ordered Ba0.5Sr0.5Al4 (Cmmm) was studied in PBEsol (remark: doubtful: differences from other cells or methods may come from unequal k-meshes, smearings or other settings), where its mean linear thermal expansivity at 300 K equals 14.34 10⁻⁶/K, its Grüneisen constant γ at 300 K equals 1.401, its heat capacity C_p at 300 K equals 116.10 J/(mol K) and its entropy at 298.15 K equals 149.80 J/(mol K). Within PBEsol, harmonic, at constant volume, C2LiN3Si4 (Cmc2_1) is found to have a vibrational heat capacity at 298 K from PBEsol harmonic phonon calculations of 141 J/(mol K). Within PBEsol, CsCl-type CsI is found to have a mean linear thermal expansivity at 300 K of 50.21 10⁻⁶/K, a Grüneisen constant γ at 300 K of 2.144, a heat capacity C_p at 300 K of 54.44 J/(mol K) and an entropy at 298.15 K of 122.84 J/(mol K). In experiments on it, the linear thermal expansion coefficient is 50 10⁻⁶/K (298 to 323 K), the Grüneisen parameter is 2 (CsCl structure, 298 K, thermal expansion data), the heat capacity is 51.9 J/(mol K) (298 K) and the standard entropy is 123.1 J/(mol K) (298.15 K, evaluated compilation). LiMg (P-6m2) was studied in PBEsol, where its lowest optical phonon frequency at Γ (imaginary shown as negative) equals 148.6 cm^-1, its mean linear thermal expansivity at 300 K equals 26.84 10⁻⁶/K, its linear thermal expansion coefficient perpendicular to the c axis at 300 K equals 24.24 10⁻⁶/K, its α_c at 300 K equals 32.04 10⁻⁶/K, its Grüneisen constant γ at 300 K equals 1.118 and its heat capacity C_p at 300 K equals 47.56 J/(mol K).